First-principles data

AgTaMoO6 (space group P-31c, no. 163) by r2SCAN => electron density of states mass 2.9 m_e, effective density of conduction states at 300 K 1.3e+20 per cm³, distance to the next conduction band 0.06 eV, hole mass 1.1 m_e, hole density of states mass 2.6 m_e, effective density of valence states at 300 K 1.1e+20 per cm³
Sc2Zr3Fe2 (space group C2/m, no. 12) by r2SCAN => field gradient Vzz (Sc) 1.88 ×10²¹ V/m², field gradient's asymmetry (Sc) 0.11, quadrupole coupling size (Sc) 9.98 MHz, highest NQR line (Sc) 2.14 MHz, field gradient Vzz (Fe) -2.47 ×10²¹ V/m², field gradient's asymmetry (Fe) 0.61
1L-PdS2 supported on PtTe2 by r2SCAN+rVV10 => unrelaxed work of separation 0.296 J/m², spacing 3.175 Å, work function of the contact 4.387 eV, change of vacuum level on adding the sheet 0.116 eV
YOS (space group Cmce, no. 64) by r2SCAN => rms displacement at 298 K (Y, a) 0.073 Å, rms displacement at 298 K (Y, b) 0.068 Å, rms displacement at 298 K (Y, c) 0.068 Å, rms displacement at 298 K (O, a) 0.087 Å, rms displacement at 298 K (O, b) 0.072 Å, rms displacement at 298 K (O, c) 0.073 Å
KTlSnTe2 (space group C2/m) by r2SCAN+rVV10 => band centre from the valence band top (filled shells, Sn 5s) -6.39 eV, electrons per atom (filled shells, Sn 5p) 2.0, electrons per atom (filled shells, Te 5s) 1.8, band centre from the valence band top (filled shells, Te 5s) -11.03 eV, electrons per atom (filled shells, Te 5p) 4.5, band centre from the valence band top (filled shells, Te 5p) -2.32 eV
Ti3RhAl2N (space group Fd-3m, no. 227) by r2SCAN => field gradient Vzz (Ti) -1.81 ×10²¹ V/m², field gradient's asymmetry (Ti) 0.98, quadrupole coupling size (Ti) 10.8 MHz, highest NQR line (Ti) 2.08 MHz, field gradient Vzz (Rh) 3.87 ×10²¹ V/m², field gradient's asymmetry (Rh) 0.00
C3H16F7N (space group P63) by r2SCAN+rVV10 => distance to the next valence band 0.00 eV
(010) Co2Al9 surface (space group P2_1/c, no. 14), top layer Al, then Al by r2SCAN => work function 4.34 eV
TiPt3Cu2 (space group Cmmm, no. 65) by r2SCAN => mean energy of a set of vacancies 1.41 eV
PdCaF6 (space group R-3, no. 148) by HSE06 => theoretical smallest direct gap 4.360 eV
LiY4Ru3 (space group P4/mmm, no. 123) by r2SCAN => mean Bader charge (Li) 0.81 e, mean Bader charge (Y) 1.38 e, mean Bader charge (Ru) -2.11 e
C12H12N2O2 (space group P21/c) by r2SCAN+rVV10 => elastic constant (C44) 5.3 GPa, elastic constant (C55) 12.3 GPa, elastic constant (C66) 9.1 GPa, elastic constant (C15) -0.7 GPa, elastic constant (C25) 1.2 GPa, elastic constant (C35) 3.3 GPa
Ca2MgBi2 (space group Cmc2_1, no. 36) by r2SCAN with spin–orbit coupling (remark: The undoped crystal's own electrons and holes change the coefficient by 10 μV/K or more up to 10¹⁸ per cm³ at 300 K, up to 10¹⁹ at 600 K and up to 10¹⁹ at 900 K, and the second set's often at heavier doping and lower temperature too. Those values, of which some even have their sign reversed, hang on the gap, and on giving electrons and holes the same relaxation time. r2SCAN usually makes a gap too narrow. HSE06 gives these bands a gap of 0.20 eV) => undoped Seebeck coefficient (c, 300 K) 297 μV/K, undoped Seebeck coefficient (c, 600 K) 183 μV/K, undoped Seebeck coefficient (c, 900 K) 142 μV/K
Ra3Tc2O7 (space group I4/mmm, no. 139) by HSE06 => theoretical band gap 2.69 eV
C6H22N2O6P2 (space group P2_1/c, no. 14) by r2SCAN+rVV10 shifted to the HSE06 gap => onset of direct absorption at 1 per μm 8.35 eV, theoretical onset above band gap 0.12 eV, onset of direct absorption at 10 per μm 8.48 eV, direct absorption at 589 nm 0.00 per μm, efficiency of an ideal solar cell 0.5 μm thick by direct absorption 0.0 %
CuMg2GaSe4 (space group I-42m), holes by HSE06 with spin–orbit coupling => Seebeck coefficient at 900 K (doping 1e+18 per cm³) 754 μV/K, Seebeck coefficient at 900 K (doping 1e+19 per cm³) 556 μV/K, Seebeck coefficient at 900 K (doping 1e+20 per cm³) 361 μV/K, Seebeck coefficient at 900 K (doping 1e+21 per cm³) 183 μV/K
rutile GeO2, vacancy–silicon complex (VGe–SiGe) by PBE0 (remark: Si_Ge–v_Ge can rearrange into a lower defect) => transition level above valence band (-2/-3) 2.10 eV
PrAg2Ge2 (space group I4/mmm) by r2SCAN => electrons per atom (filled shells, Pr 5d) 2.2, band centre from the Fermi level (filled shells, Pr 5d) -2.49 eV, electrons per atom (filled shells, Ag 4d) 9.8, band centre from the Fermi level (filled shells, Ag 4d) -5.39 eV, electrons per atom (filled shells, Ge 4s) 1.4, band centre from the Fermi level (filled shells, Ge 4s) -9.09 eV
ScHf3Si4 (space group Pm, no. 6) by r2SCAN => volume 17.1 Å³ per atom
Sr6Ga2Bi (space group Immm, no. 71) by r2SCAN => resistivity times mean free path along worst axis 97.0 ×10⁻¹⁶ Ω m², spin polarisation of current 20 %
NiSn(PO4)2 (space group P2_1/m, no. 11) by r2SCAN+U => elastic constant (C46) 2.5 GPa
CsMg3ZnP3 (space group Pmm2) by r2SCAN shifted to the HSE06 gap => refractive index at 589 nm (along a) 3.01, refractive index at 589 nm (along b) 2.88, refractive index at 589 nm (along c) 2.87
TiOs3Be8 (space group P3m1) by r2SCAN => interband ε2 (3 eV) 21, interband ε2 (5 eV) 8.9
In3GaAs4 (space group P-4m2) by mTASK => theoretical smallest direct gap 0.669 eV [expt.: In0.75Ga0.25As (alloy, F-43m): band gap 0.57 eV (12 K, band-to-band photoluminescence peak)]